Simulation summary

Within r²SCAN, MgAu5 (#12) is found to have a modulus of rigidity (G) of 23.8 GPa, a Young's modulus E of 67.4 GPa, a transverse contraction ratio of 0.42, a mass per unit volume of 16.1 g/cc, a K of 135 GPa and a universal anisotropy factor AU of 0.78.
Ba4Sn5Ge2 (#10) was studied in r²SCAN, where its colour parameter L* equals 73, its CIE 1976 a* coordinate equals 1, its CIELAB b* equals 0.00 and its colour coordinate C* (CIELAB) equals 1.
AgZn2Al2 (#166) was studied in r²SCAN, where its resistivity × MFP, worst axis equals 11.6 ×10⁻¹⁶ Ω m².
Sc2In3 (#83) was studied in r²SCAN, where its modulus of rigidity (G) equals 41.7 GPa, its Young's modulus E equals 104 GPa, its transverse contraction ratio equals 0.25, its mass per unit volume equals 6.39 g/cc, its K equals 68.7 GPa and its universal anisotropy factor AU equals 0.24.
Mn2O3 (#148) was studied in r2SCAN+U, where its maximum atomic magnetic moment μ_max equals 4.06 Bohr magnetons, its magnetization equals 0.00 T and its energetic preference for ferromagnetism over the lowest-lying alternative ordering equals -18 meV per magnetic atom. Experiment gives Mn2O3 (Pbca) an ordered moment of 4.2 μB (for Mn, 2 K, neutron powder diffraction).
Within AM05, inverse perovskite Sr3PbO (under biaxial strain of +2% in the (110) plane) is found to have a cell volume per atom of 27.9 Å3/atom. When unstrained Sr3PbO (Pm-3m) is measured, the volume is 27.32 Å³/atom (diffraction).
K2S2O6 (#150) was studied in r²SCAN, where its phonon frequency ω of the mode with the highest Raman intensity equals 275 cm^-1, its area percentage of the strongest Raman peak equals 33, its absolute Raman efficiency of the dominant peak equals 89 ×10⁻⁹ per cm per sr, its Raman efficiency (total) equals 270 ×10⁻⁹ per cm per sr and its mean optical dielectric constant equals 2.19.
Within r2SCAN+rVV10, ZrO2-HfO2-BaO glass (20 mol% HfO2 and 6 mol% BaO, balance ZrO2) (remark: a learned potential made the glass) is found to have a mass density ρm of 6.229 g/cc, an elastic modulus of 132.166 GPa, an average number of nearest neighbors per cation of 6.529, an average bond distance of 2.179 Å and a formation energy relative to the pure elements of -3.662 eV/atom.
SrIn2P2 (C2/m) was studied in r2SCAN0, where its calculated band gap equals 1.73 eV.
Within DD-RSH-CAM, an oxygen monovacancy in Ba7SrTi8O24 (#107) (8d site (0.25, 0, 0.87)) (remark: further charges may be stable; By its imaginary polar vibration the perfect crystal would distort at 0 K, and these numbers are for the undistorted form) is found to have a FWHM at 300 K of the luminescence from hole capture by a centre of charge +1 of 0.74 eV.
Nb (0 0 1) (#66) (14.4-Å-thick slab) was studied in HSE12s+SOC, where its calculated band gap equals 0.00 eV. In experiments on bulk Nb (phase not stated), the band gap is 0 eV (a metal, no gap).
C7H16ClNO4 (P21) was studied in r2SCAN+rVV10, where its main component Vzz of the EFG tensor at N equals 2.31 ×10²¹ V/m², its nitrogen electric field gradient (EFG) asymmetry parameter equals 0.98, its magnitude of e²qQ/h at the N site equals 1.14 MHz, its max. NQR freq. (N) equals 1.14 MHz, its main component Vzz of the EFG tensor at Cl equals -2.96 ×10²¹ V/m² and its chlorine electric field gradient (EFG) asymmetry parameter equals 0.81.